Calculated properties

[a hybrid's calculation of manganese's light (HSE06 ΔSCF on r²SCAN+U's structure, scaled to measurement)] double perovskite Ba2MgWO6 (space group Fm-3m): E_em(Mn²⁺) = 1.708 eV